Simulation summary

Within r²SCAN, a (111) slab of Heusler TmAu$_{2}$In [Fm$\bar{3}$m, no. 225] (terminated by half a plane of In, with Au beneath) is found to have a tensile surface stress averaged over directions of 1.3 N/m. Within r²SCAN, AgPdO(PO4) [P-1] (at 300 K) is found to have a cubic forces at classical thermal displacements percent of harmonic of 15, a four phonon percent of heat carrying phonons scattering of 13 and a tunnelling percent of conductivity of 21. Within r2SCAN+rVV10, a (10$\bar{1}$) slab of Sb$_{2}$AsS$_{2}$ [C2/m, no. 12] (S-terminated, with Sb beneath) is found to have an outer atoms move out from slab middle (S) of 0.27 Å. Within r2SCAN+U shifted to the HSE06 gap, Ba$_{2}$SmUO$_{6}$ [I4/m, no. 87] is found to have a refractive index at 589 nm (across c) of 2.01 and a refractive index at 589 nm (along c) of 2.04. ZnTeF$_{6}$ [R$\bar{3}$, no. 148] was studied in r²SCAN, where its gap slope with pressure equals 131 meV/GPa, its calculated gap slope with log volume equals -2.01 eV, its calculated least direct gap slope with log volume equals -0.84 eV and its hydrostatic bulk modulus equals 15.3 GPa. Within r2SCAN+rVV10, BaSb$_{2}$ [Pc, no. 7] is found to have a volume of 37 Å³/atom. As measured, BaSb2 (P21/m) has a volume of 34.73 Å³/atom (293 K, diffraction). Within r²SCAN, YPd$_{4}$Au$_{8}$ [I4/mmm, no. 139] is found to have a states at the Fermi level per eV per atom of its element (Y 4d) of 0.29, a states at the Fermi level per eV per atom of its element (Pd 4d) of 0.29 and a states at the Fermi level per eV per atom of its element (Au 5d) of 0.090. Ca$_{4}$CdO$_{5}$ [C2/m, no. 12] was studied in r²SCAN, where its mean Bader charge (Ca) equals 1.53 e, its mean Bader charge (Cd) equals 1.17 e and its mean Bader charge (O) equals -1.46 e. Within PBEsol, Na2SrGeCl6 [R3] (remark: doubtful) is found to have a hole mass (harmonic mean over directions) of 3.200 m_e. ecandrewsite (zinc metatitanate) was studied in PET-MAD-S 1.6 (machine-learned potential), where its mean lattice thermal conductivity at 300 K equals 5.581 W/(m K), its lattice thermal conductivity across the c axis at 300 K equals 5.682 W/(m K), its lattice thermal conductivity along the c axis at 300 K equals 5.379 W/(m K) and its mean lattice thermal conductivity at 300 K with a single isotope of each element equals 5.632 W/(m K). TlY(AsO4)2 [I-4m2] was studied in r²SCAN, where its energy above hull equals 14 meV/atom, its cohesive energy equals 4.75 eV/atom, its density equals 6.03 g/cm³ and its formation energy with spin-orbit coupling equals -1.845 eV/atom. Within r²SCAN, BaCa$_{2}$Ga$_{2}$Ge$_{2}$ [Immm, no. 71] is found to have a daylight through a 10 nm film of 28 %, a width of hyperbolic range of 0.37 eV and a mean interband ε2 from 800 to 2500 nm of 8.8. Within r²SCAN, Ce$_{2}$O(CN$_{2}$)$_{2}$ [C2/c, no. 15] is found to have an energy above hull of 7 meV/atom, a cohesive energy of 6.44 eV/atom and a density of 5.15 g/cm³. Ba$_{3}$Sr$_{4}$(BO$_{3}$)$_{3}$F$_{5}$ [P6$_{3}$mc, no. 186] was studied in r²SCAN, where its electron effective mass equals 1.90 m_e. Er incorporated on the Cd sublattice in ordered Mg$_{0.5}$Cd$_{0.5}$GeAs$_{2}$ [I$\bar{4}$, no. 82] (in the growth that favours it most) was studied in r2SCAN+rVV10 with HSE06 band edges, where its formation energy with Fermi level in mid gap equals 1.93 eV. CaNbO$_{3}$ [P$\bar{1}$, no. 2] was studied in r2SCAN shifted to the HSE06 gap, where its refractive index at 589 nm (at 34° from c) equals 2.13, its refractive index at 589 nm (at 54° from a) equals 2.38 and its refractive index at 589 nm (at 26° from b) equals 3.41.